formula; symmetry; case; method; surface IP [eV]; measured
rutile TiO2; P42/mnm; (110) surface, ending in O over Ti2O2, from the bulk band edges; HSE; 8.31; surface ionisation energy = 8.2 eV ((110) face)